1. β-tungstia (No. 60), H interstitial (Hᵢ), optimal growth conditions for forming the defect: r²SCAN with HSE06 band edges formation energy (charge +1, Fermi level at VBM) -2.48 eV, formation energy (charge 0, Fermi level at VBM) 0.40 eV
2. Ta₄Nb₅Pd (No. 123): r²SCAN elastic constant C11 265 GPa, elastic constant C12 161 GPa, elastic constant C13 152 GPa, elastic constant C33 254 GPa, elastic constant C44 40.2 GPa, elastic constant C66 48.1 GPa
3. Y2Ti2O5S2 (I4/mmm), at 600 K: r²SCAN κ_ph ∥ a 4.6 W/(m K), lattice thermal conductivity along the b axis 4.6 W/(m K), lattice thermal conductivity along the c axis 2.1 W/(m K)
4. potassium trifluoromagnesate (No. 221), temperature: 300: Boltzmann equation in PET-MAD, on a structure that the potential relaxed and DFT didn't proportion of lattice thermal conductivity due to interband phonon tunnelling at 300 K (Boltzmann transport, machine-learned interatomic potential) 6.00 %, τ_4ph⁻¹/τ_tot⁻¹ for heat-carrying phonons at T = 300 K (machine-learned potential, Boltzmann equation) 23.0 %, κ-weighted median phonon MFP (MLIP, BTE, 300 K) 5.8 nm, BTE-calculated a-axis lattice thermal conductivity κ_L at T = 300 K using a machine learning potential (MLP) 7.95 W/(m K), lattice thermal conductivity along the b axis at 300 K from the Boltzmann transport equation with a machine-learning potential 7.95 W/(m K), lattice thermal conductivity along [001] at 300 K obtained by solving the BTE with MLIP force constants 7.95 W/(m K); vs measured: thermal conductivity = 10 W/(m K) (295 K)
5. Th2Co17 (R-3m): r²SCAN absolute value of the spin moment μ_S at the Th site (SOC included) 0.36 μB, total spin mag. moment incl. SO coupling 26.54 μB per formula unit
6. CuAl₂NSe₂ (No. 119): HSE06 (remark: doubtful: it includes the strain energy of another functional's geometry) formation energy -0.81 eV/atom
7. Ba₂LaSbO₆ (No. 12), in the unit cell of Ba₂LaBiO₆: PBEsol total (electronic + ionic) dielectric constant 32.1; vs measured: unstrained Ba2LaSbO6 (R-3): static permittivity = 15.8 (polycrystal, resonant modes of a filled microwave cavity)
8. monoclinic indium orthovanadate (No. 12): r²SCAN shear modulus G 41 GPa, E 113 GPa
9. Mg₃Al₂S₆ (No. 146): r²SCAN+rVV10 volumetric mass density 2.12 g/cm3, ΔE vs. competing phases 73 meV per atom, cohesive energy per atom 4.30 eV/atom
10. Tl₂BaCd₂O₄ (No. 12): HSE06 formation energy -1.11 eV/atom
11. CaCuV2O7 (P2/c): r²SCAN formation energy -2.45 eV/atom
12. cubic scandium sesquioxide (No. 206), Si–vacancy complex (Si_Sc–V_Sc): PBE0 binding energy for Si_Sc¹⁺ + V_Sc³⁻ -> (Si_Sc–V_Sc)²⁻ (positive = bound) 1.03 eV, binding energy for Si_Sc¹⁻ + V_Sc³⁻ -> (Si_Sc–V_Sc)⁴⁻ (positive = bound) -0.09 eV
13. Ta₂NbAlB₈ (No. 191): r²SCAN imaginary part of the interband dielectric function at 3 eV 14, imaginary part of the interband dielectric function at 5 eV 9.9
14. Heusler Co2FeGe (Fm-3m): r²SCAN with spin–orbit coupling orbital magnetic moment of cobalt with spins along the a axis 0.039 μB, orbital magnetic moment of iron with spins along the a axis 0.039 μB
15. HfMoAl₆ (No. 123): r²SCAN number of electrons in occupied 5d states per Hf atom 3.7, occupied Hf 5d band center relative to the Fermi level -2.39 eV, number of electrons in occupied 4d states per Mo atom 5.7, occupied Mo 4d band center relative to the Fermi level -2.67 eV, number of electrons in occupied 3p states per Al atom 2.1, occupied Al 3p band center relative to the Fermi level -4.14 eV
16. Rb₃La(PO₄)₂ (No. 164): r²SCAN ΔE_hull 42 meV per atom, cohesive energy per atom 5.31 eV/atom, volumetric mass density 4.00 g/cm3
17. Ti₃Nb₂MoB₄ (No. 38): r²SCAN imaginary part of the interband dielectric function at 0.5 eV 58, imaginary part of the interband dielectric function at 0.75 eV 37, imaginary part of the interband dielectric function at 1 eV 29, imaginary part of the interband dielectric function at 1.25 eV 23, imaginary part of the interband dielectric function at 1.5 eV 24, imaginary part of the interband dielectric function at 2 eV 26
18. Na₃AlAs₂ (No. 72): r²SCAN with spin–orbit coupling undoped Seebeck coefficient at 900 K -632 μV K⁻¹
19. Zn₃In₄Te₉ (No. 5): r²SCAN+rVV10 volumetric mass density 5.70 g/cm3, ΔE vs. competing phases 9 meV per atom, cohesive energy per atom 2.86 eV/atom
20. ThCu₃ (No. 63): r²SCAN magnetic moment 0.00 μ_B/atom
21. alpha-cristobalite GeO2 (P41212): r²SCAN magnetic moment 0.00 μ_B/atom
22. thallous formate (No. 52), Pb atom occupying a Tl lattice site (Pb_Tl): r²SCAN with HSE06 band edges ZPL position for hole capture by a center of charge 0 3.39 eV, reorganisation energy λ for hole capture by a centre of charge 0 1.19 eV, mean phonon energy E_ph for capture of a hole by the 0 charge state 41 meV, luminescence peak if a centre of charge 0 captures a hole radiatively 2.20 eV, spectral width of the emission at T = 300 K (h⁺ capture, initial q = 0) 0.64 eV
23. V₂Sn (No. 139), (001) biaxial strain, ε = +3%: r²SCAN volume per atom 16.2 Å^3/atom
24. Sr2GaTaO6 (I4/m), Ta on Ga's site, in the growth that favours it most: r²SCAN with HSE06 band edges (remark: further charges may be stable) defect formation energy E^f for a mid-gap Fermi level -1.13 eV
25. bixbyite yttrium sesquioxide, (1 1 0)-oriented surface, YO₂-terminated, with O, 2 Y, O, YO₂ and YO₃ beneath, from the bulk band edges: r²SCAN valence band maximum below the vacuum level 5.30 eV
26. Ru(0001) on HfGeO4(001) (scheelite structure): r²SCAN+rVV10 (remark: this method failed a lab check: a work of adhesion's change between two substrates) W_sep 1.70 J/m^2, work of adhesion (capped at twice the metal surface energy) 1.70 J/m^2, wetting angle θ 118 °
27. Ba₃PbV₂O₈ (No. 38): r²SCAN largest atomic spin magnetic moment 0.888 μB
28. orthorhombic zinc tin nitride (No. 33), (2 1 0)-oriented surface: r²SCAN+rVV10 γ_surf 1.89 J/m^2
29. C10H12FeN6O2PdS4 (P-1): r²SCAN+rVV10 electron effective mass m* (in-plane) 0.59 mₑ, conduction-band density-of-states effective mass 1.0 mₑ, CB effective density of states at 300 K 2.6e+19 cm^-3, gap to the next-higher conduction band in the same spin channel 0.24 eV, valence-band hole effective mass 1.0 mₑ, hole mass m_h along the layers 0.67 mₑ
30. Cs₃Ag₂PuBr₉ (No. 164): r²SCAN+U ρλ along the worst axis 189 ×10⁻¹⁶ Ω m², transport spin polarization 97 %
31. La₂Ru₃Ir (No. 166): r²SCAN number of electrons in occupied 5d states per La atom 2.3, occupied La 5d band center relative to the Fermi level -2.49 eV, number of electrons in occupied 4f states per La atom 0.2, occupied La 4f band center relative to the Fermi level -1.55 eV, number of electrons in occupied 4d states per Ru atom 7.2, occupied Ru 4d band center relative to the Fermi level -2.14 eV
32. Ti₃CrNi₁₂ (No. 123): r²SCAN volumetric mass density 8.26 g/cm3